Calculated properties

Within r²SCAN+U, Ba2Eu2Cu2Ti2O11 in P4/mmm, #123 is found to have an EFG tensor eigenvalue Vzz for Ba of 5.59 ×10²¹ V/m², a Ba quadrupolar asymmetry parameter ηQ of 0.00, a magnitude of the Ba quadrupole coupling constant of 31.9 MHz, a max. NQR freq. (Ba) of 16.0 MHz, an EFG tensor eigenvalue Vzz for Cu of -12.1 ×10²¹ V/m² and a Cu quadrupolar asymmetry parameter ηQ of 0.02. cubic SrN2O6(100) on a cubic CaO(100) substrate was studied in r²SCAN+rVV10, where its work per unit area to separate the interface into two free surfaces equals 0.33 J/m^2, its shortest film–substrate distance equals 2.45 angstrom and its interfacial dipole shift equals 0.48 eV. Within r2SCAN meta-GGA, the (0001) facet of theta-TaN (outermost layer a half layer of N, subsurface Ta) is found to have a surface energy per unit area of 3.52 J/m^2. Sr2Pd3O8 in C2/m, #12 (temp. 300 K) was studied in r2SCAN meta-GGA, where its lattice thermal conductivity along the a axis within a single 100 nm grain equals 5.1 W/m-K, its κL ∥ b (within one 100 nm grain) equals 7.8 W/m-K and its lattice thermal conductivity along the c axis within a single 100 nm grain equals 7.9 W/m-K. Ba2SnTe2S2 in P21/m, #11 was studied in r²SCAN + SOC (remark: The undoped crystal's own electrons and holes change the coefficient by 10 μV/K or more up to 10¹⁸ per cm³ at 900 K, and the second set's often at heavier doping and lower temperature too. Those values hang on the gap, and on giving electrons and holes the same relaxation time. r2SCAN usually makes a gap too narrow. HSE06 gives these bands a gap of 1.30 eV), where its intrinsic electrical conductivity in the most conductive direction divided by the relaxation time at 600 K equals 0.00092 ×10¹⁸ per Ω m s, its intrinsic electrical conductivity in the most conductive direction divided by the relaxation time at 900 K equals 0.036 ×10¹⁸ per Ω m s, its undoped electrical conductivity over relaxation time along the second principal axis at 600 K equals 0.00045 ×10¹⁸ per Ω m s, its undoped electrical conductivity over relaxation time along the second principal axis at 900 K equals 0.015 ×10¹⁸ per Ω m s, its electrical conductivity divided by relaxation time (undoped, third-best conducting axis, 600 K) equals 0.00023 ×10¹⁸ per Ω m s and its electrical conductivity divided by relaxation time (undoped, third-best conducting axis, 900 K) equals 0.0081 ×10¹⁸ per Ω m s. SrAu2Ga in R-3m, #166 was studied in HSE06 hybrid DFT, where its lowest optical phonon frequency at Γ (imaginary shown as negative) equals 61.47 cm⁻¹. Mg4Zr13O30 in P1, #1 was studied in r2SCAN meta-GGA, where its net spin moment equals 0.00 μ_B/atom. A random alloy of Zr3Ge0.75As0.25 in P42/n, #86 was studied in r2SCAN meta-GGA, where its heat of mixing equals -2.2 meV per atom, its interaction parameter Ω equals -0.046 eV per shared site, its ρ equals 6.85 g/cc and its excess volume relative to Vegard's law equals 0.0 %. Within HSE06 hybrid DFT, rock-salt LuBi in Fm-3m is found to have a calculated Eg^SOC of 0.00 eV. Experiment gives it a band gap of 0 eV (metallic, no gap). KHC4O4Cl2 in P1 was studied in r2SCAN meta-GGA, where its max. thickness-shear k² equals 2.3 %, its maximum e31,f of a clamped film equals 0.18 C m⁻² and its energy harvesting figure of merit in the optimum orientation equals 0.58 GPa. MgFeVMo3O14 in P21, #4 was studied in r²SCAN+U, where its energy offset ΔE to the next same-spin valence band equals 0.11 eV. Within r2SCAN meta-GGA, PdPt2Sn4 in C2/m, #12 is found to have an E_f of -0.47 eV per atom. Within r²SCAN+rVV10 with HSE06 band edges, Mo0.25W0.75Te2 on MoTe2 is found to have a barrier height for electrons going from MoTe2 to Mo0.25W0.75Te2 of 0.125 eV. Within r²SCAN+rVV10, the (1 0 0) facet of NiGa2 in I4/mmm, #139 (spin-restricted) is found to have a vacuum work function of 4.72 eV. Within r2SCAN meta-GGA, Cs2Tl3F5 in C2/m, #12 is found to have a DOS effective mass md* of the conduction band of 1.2 m₀, an effective density of states at the conduction band edge at 300 K of 3.5e+19 per cm³, a spacing of the two lowest CBs of 0.47 eV, an effective hole mass of 2.3 m₀, a valence-band density-of-states effective mass of 4.6 m₀ and an effective valence band density of states (300 K) of 2.5e+20 per cm³. TaV2W2 in R-3m, #166 was studied in r2SCAN meta-GGA, where its width of the hyperbolic frequency range equals 0.00 eV and its interband ε2 averaged over 800–2500 nm equals 53. hexagonal GaN was studied in r2SCAN meta-GGA, where its direction-averaged lattice contribution to the thermal conductivity at 300 K equals 236.5 W/m-K, its phonon thermal conductivity κph in the plane normal to c at 300 K equals 237.1 W/m-K and its isotropic average of the lattice thermal conductivity tensor at 300 K in the absence of isotopic disorder equals 324.5 W/m-K. As measured, it has a thermal conductivity of 210 W/(m K) (300 K) and a thermal conductivity of 2 W/(cm K), or 200 W/(m K) (single crystal, 1e+18 carriers per cm³, in the basal plane, 298 K, n-type, laser flash). Within r2SCAN meta-GGA, Ba2LaRuO6 in C2/m, #12 is found to have an rms displacement of Ru along the a axis at 298 K of 0.061 angstrom, an RMS atomic displacement (Ru, b axis, 298 K) of 0.059 angstrom, an rms displacement of Ru along c at 298 K of 0.058 angstrom, an rms displacement of O along the a axis at 298 K of 0.114 angstrom, an RMS atomic displacement (O, b axis, 298 K) of 0.121 angstrom and an rms displacement of O along c at 298 K of 0.112 angstrom. Sc vacancy in Cu2ScGaO4 in P-3m1 (in the growth that favours it most) was studied in r²SCAN with HSE06 band edges (remark: further charges may be stable), where its defect formation enthalpy with the Fermi energy at midgap equals 2.73 eV. Within r²SCAN+U, K2ZnMnCl6 in R-3, #148 is found to have a formation energy relative to the convex hull of 37 meV per atom and a ρ of 2.82 g/cc. LiPbYF6 in P-31c, #163 was studied in HSE06 hybrid DFT, where its calculated smallest direct gap equals 6.82 eV, its calculated Eg^SOC equals 6.17 eV and its calculated direct gap Eg,dir with spin-orbit coupling included equals 6.19 eV. Zr3Pd3GeSi2 in Imm2, #44 was studied in SevenNet-l3i5 (machine-learned potential), where its E_f equals -0.77 eV per atom. Within r²SCAN+rVV10, Ca2CrO3I in P4/nmm (remark: doubtful) is found to have an electron band mass of 2.43 m₀. TiVN in P21/c, #14 was studied in r2SCAN meta-GGA, where its unscreened Drude ħω_p equals 2.45 eV, its unscreened plasma energy (minimum over polarisation directions) equals 2.22 eV, its lowest plasmon energy ħω_pl equals 13.84 eV, its solar absorptance αs (opaque) equals 43 %, its daylight transmission at 10 nm thickness equals 19 % and its width of the hyperbolic frequency range equals 0.00 eV. An oxygen vacancy defect in ordered Hf0.5Zr0.5O2 in P21, #4 (at (0.43, 0.14, 0.37), Wyckoff 2a) was studied in DD-RSH-CAM (remark: further charges may be stable), where its PL FWHM (300 K, hole capture, initial charge +1) equals 0.64 eV. Within r²SCAN+rVV10, K3NpPu3S8 in R-3m, #166 is found to have a calculated smallest direct gap of 0.49 eV. YbBrCl2 in C2/m was studied in r²SCAN+rVV10, where its valence-band density-of-states effective mass equals 2.5 m₀, its effective valence band density of states (300 K) equals 9.8e+19 per cm³ and its energy offset ΔE to the next same-spin valence band equals 0.02 eV. Within strained cells' levels (r²SCAN, without spin-orbit coupling), CdAlAsSe in R3m is found to have a CBM deformation potential E_def of 5.6 eV. α-BiFeO3 was studied in HSE06 hybrid DFT, where its mean atomic volume equals 12.6 A^3/atom. In experiments on it, the volume is 12.40 Å³/atom (10 K, diffraction). Within DFT-LDA, NbSn2S5Se in P3m1, #156 is found to have a D(E) averaged from about 0.2 eV below to about 0.2 eV above EF of 0.279 states/eV per atom. Within r2SCAN meta-GGA, the (1 0 0) facet of Aurivillius-phase Bi2W2O9 in Pbcn, #60 (outermost layer a half layer of O, subsurface O and W, from the bulk band edges) is found to have an E_vac − E_VBM of 8.26 eV. Within r2SCAN meta-GGA, W3Mn in Pm-3n, #223 is found to have a paramagnetic Curie–Weiss temperature of -1050 K.